DFT results

We ran r2SCAN+rVV10, harmonic, at constant volume on half-Heusler ScPtSb and found that its harmonic heat capacity at 298 K by r2SCAN is 70.5 J/(mol K).

We ran r2SCAN, harmonic, at constant volume on LaAcO3 (#156) and found that its harmonic heat capacity at 298 K by r2SCAN is 109.0 J/(mol K).

When AsTe (#225) is calculated with r2SCAN+rVV10, harmonic, at constant volume, the harmonic heat capacity at 298 K by r2SCAN is 49.0 J/(mol K).

We ran r2SCAN, harmonic, at constant volume on Rb2AgBi (#63) (element: Rb) and found that its harmonic heat capacity at 298 K by r2SCAN is 98.8 J/(mol K).

We ran r2SCAN, harmonic, at constant volume on MgOsGe2 (#63) and found that its harmonic heat capacity at 298 K by r2SCAN is 92.8 J/(mol K).

When Ba2PdTe (#166) is calculated with r2SCAN+rVV10, harmonic, at constant volume, the harmonic heat capacity at 298 K by r2SCAN is 98.8 J/(mol K).

We ran r2SCAN, harmonic, at constant volume on Co2TiGa (Fm-3m) and found that its harmonic heat capacity at 298 K by r2SCAN is 90.8 J/(mol K).

When Ra2SrMoO6 (I4/m) is calculated with r2SCAN, harmonic, at constant volume, the harmonic heat capacity at 298 K by r2SCAN is 209 J/(mol K).

When RbNaO (P4/nmm) is calculated with r2SCAN, harmonic, at constant volume, the harmonic heat capacity at 298 K by r2SCAN is 69.3 J/(mol K).

When Mg3Sb (Pm-3m) is calculated with r2SCAN, harmonic, at constant volume, the harmonic heat capacity at 298 K by r2SCAN is 94.8 J/(mol K).

We ran r2SCAN+rVV10, harmonic, at constant volume on ZnSi(OH)6 (R3) and found that its harmonic heat capacity at 298 K by r2SCAN is 176 J/(mol K).

When Pt2CuAl (I4/mmm) is calculated with r2SCAN, harmonic, at constant volume, the harmonic heat capacity at 298 K by r2SCAN is 93.6 J/(mol K).

We ran r2SCAN+rVV10, harmonic, at constant volume on BaOs2Sb2 (#139) (element: Sb) and found that its harmonic heat capacity at 298 K by r2SCAN is 119.5 J/(mol K).

We ran r2SCAN, harmonic, at constant volume on Zr3TcOs2 (#164) and found that its harmonic heat capacity at 298 K by r2SCAN is 141.0 J/(mol K).

When KBH4 (F-43m) is calculated with r2SCAN, harmonic, at constant volume, the harmonic heat capacity at 298 K by r2SCAN is 73.2 J/(mol K). In the lab, KBH4 (Fm-3m) shows a heat capacity of 96.2 J/(mol K) (298 K).

When RbK2Ag3Bi2 (R-3m) (element: Rb) is calculated with r2SCAN, harmonic, at constant volume, the harmonic heat capacity at 298 K by r2SCAN is 196.8 J/(mol K).

We ran r2SCAN, harmonic, at constant volume on LiPdH (#123) (element: H) and found that its harmonic heat capacity at 298 K by r2SCAN is 55.5 J/(mol K).

When pyrite-type ruthenium ditelluride (RuTe2) (element: Te) is calculated with r2SCAN+rVV10, harmonic, at constant volume, the harmonic heat capacity at 298 K by r2SCAN is 70.5 J/(mol K). Experiment gives it a heat capacity of 72.42 J/(mol K) (powder, 298.15 K, adiabatic calorimetry).

We ran r2SCAN, harmonic, at constant volume on Na2Li3AuS3 (#12) (element: Au) and found that its harmonic heat capacity at 298 K by r2SCAN is 201.6 J/(mol K).

When Cs2KSb (#216) (element: K) is calculated with r2SCAN, harmonic, at constant volume, the harmonic heat capacity at 298 K by r2SCAN is 98.8 J/(mol K).

We ran r2SCAN, harmonic, at constant volume on Rb3AgO (#194) (element: Ag) and found that its harmonic heat capacity at 298 K by r2SCAN is 120.5 J/(mol K).

We ran r2SCAN, harmonic, at constant volume on d-type potassium copper fluoride (KCuF3) and found that its harmonic heat capacity at 298 K by r2SCAN is 111.5 J/(mol K).

We ran r2SCAN+rVV10, harmonic, at constant volume on RuRhSb2 (#26) (element: Sb) and found that its harmonic heat capacity at 298 K by r2SCAN is 94.4 J/(mol K).

We ran r2SCAN, harmonic, at constant volume on layered LiRhO2 (element: Li) and found that its harmonic heat capacity at 298 K by r2SCAN is 76.8 J/(mol K).

When Pd3Ge (#140) is calculated with r2SCAN, harmonic, at constant volume, the harmonic heat capacity at 298 K by r2SCAN is 95.6 J/(mol K).

We ran r2SCAN, harmonic, at constant volume on SrZn2As2 (#164) (element: Sr) and found that its harmonic heat capacity at 298 K by r2SCAN is 119.5 J/(mol K).

When HfAuAl (P63mc) (element: Au) is calculated with r2SCAN, harmonic, at constant volume, the harmonic heat capacity at 298 K by r2SCAN is 69.9 J/(mol K).

We ran r2SCAN, harmonic, at constant volume on Rh2CuSi (#225) and found that its harmonic heat capacity at 298 K by r2SCAN is 91.6 J/(mol K).

We ran r2SCAN, harmonic, at constant volume on LiScO2 (lithium scandate) (#141) and found that its harmonic heat capacity at 298 K by r2SCAN is 76.4 J/(mol K).

We ran r2SCAN, harmonic, at constant volume on LiAlO2 (P-3m1) and found that its harmonic heat capacity at 298 K by r2SCAN is 67.2 J/(mol K). In the lab, LiAlO2 (phase not stated) shows a heat capacity of 16.21 cal/(mol K) (298 K).

We ran r2SCAN, harmonic, at constant volume on K2HI2O6Cl (Pca21) and found that its harmonic heat capacity at 298 K by r2SCAN is 232 J/(mol K).

When BaAgO2 (#123) is calculated with r2SCAN, harmonic, at constant volume, the harmonic heat capacity at 298 K by r2SCAN is 90.4 J/(mol K).